DFT results

Crystal	Space group	Case	Theory	Calculated E_gap [eV]	lab value
Hg2Ge2PAs3	C2	-	SG4	0.00	-
NiPdZn10	C2/m	-	PBEsol	0.00	-
CuScHfSe4	Imma	-	HSE06	0.58	-
HfNiCuIn	F-43m	-2% biaxial strain parallel to (001)	HISS+SOC	0.00	-
Hf3N4	Pnma	-	HSE06	1.94	Hf3N4 (I-43d): band gap 2.05 eV (soft X-ray absorption and emission spectroscopy)
SbTeBr	P3m1	-	HSE06	1.26	-
Ta3Rh5	Cmmm	-	r2SCAN+rVV10	0.00	-
Rb2NbF6	P-3m1	-	GW (G₀W₀@r2SCAN)	4.35	-
Hf2B2C	R-3m	-	r2SCAN	0.00	-
InGeAsO6	P321	-	r2SCAN+rVV10	2.53	-
La0.5Y0.5VO3	P21/c	random-alloy phase	HSE06	2.59	-
Ba3Eu2MoO9	C2/m	-	HSE06	2.87	-